Computed values

| Formula | Symmetry | Case | Method | Remark | Result | expt. |
|---|---|---|---|---|---|---|
| CuS<sub>2</sub>SeY<sub>4</sub> | P2/m, No. 10 | Ta incorporated on the Y sublattice (next to 2 Cu, 3 S and 1 Se), 1 in 16 | GGA-PBEsol | - | substitution energy 2.79 eV | - |
| CoSi | Pnma, No. 62 | - | r²SCAN | - | bulk modulus 194 GPa | CoSi (P213): bulk modulus 207 GPa |
| GaIn<sub>3</sub>O<sub>6</sub> | Ia-3, No. 206 | Mg incorporated on the In sublattice | r2SCAN with HSE06 band edges | further charges may be stable | transition level above valence band (+1/-1) 1.00 eV; transition level below conduction band (+1/-1) 1.75 eV | - |
| C28H30N4O14S2 | P-1 | - | r2SCAN+rVV10 | - | nearest neighbours (O–S) 1.46 Å | - |
| CuC6O6S2F4·6H2O | P-1 | - | r2SCAN+rVV10 shifted to the HSE06 gap | - | refractive index at long wavelengths 1.57; electronic permittivity 2.46; refractive index at 589 nm 1.58; birefringence at long wavelengths 0.168; birefringence at 589 nm 0.180; Abbe number 54 | - |
| AcRb<sub>2</sub>S<sub>2</sub>Te<sub>2</sub>Y | P2/m, No. 10 | - | PBEsol+SOC | doubtful: it includes the strain energy of another functional's geometry | energy of mixing from Rb2AcYTe4 and Rb2AcYS4 in the P2/m structure 39.18 meV/atom | - |
| Cu<sub>6</sub>Rh | R-3m, No. 166 | - | r²SCAN | - | permittivity at 633 nm (ε1) -13; permittivity at 633 nm (ε2) 19 | - |
| amorphous Sn<sub>0.48</sub>In<sub>0.32</sub>W<sub>0.2</sub>O<sub>2.04</sub> | - | - | r2SCAN with HSE06's shift | a learned potential made the glass | calculated Tauc gap 3.291 eV; refractive index at 633 nm 2.071 | - |
| amorphous Ge<sub>23</sub>Sb<sub>23</sub>Se<sub>29</sub>Te<sub>25</sub> | - | - | r2SCAN+rVV10 | a learned potential made the glass | harmonic heat capacity (100 K) 0.193 J/(g K); harmonic heat capacity (150 K) 0.220 J/(g K); harmonic heat capacity (200 K) 0.232 J/(g K); harmonic heat capacity (250 K) 0.238 J/(g K); harmonic heat capacity (300 K) 0.242 J/(g K); harmonic heat capacity (400 K) 0.246 J/(g K) | - |
| LaMg<sub>2</sub>Sc | P4/mmm, No. 123 | - | r²SCAN | - | resistivity times mean free path along worst axis 17.6 ×10⁻¹⁶ Ω m²; spin polarisation of current 9 % | - |
| Au<sub>2</sub>BaSSe<sub>3</sub>Si | P1, No. 1 | - | r2SCAN+rVV10 | - | highest phonon frequency 497 cm-1; highest longitudinal phonon frequency at gamma 497 cm-1; mean phonon frequency 160 cm-1; Debye temperature of the mean phonon frequency 307 K; widest phonon gap 77 cm-1; zero point energy 29.8 meV/atom | - |
| O<sub>6</sub>SnSr<sub>2</sub>W | P-3, No. 147 | - | r²SCAN | - | volume 15.4 Å³/atom | - |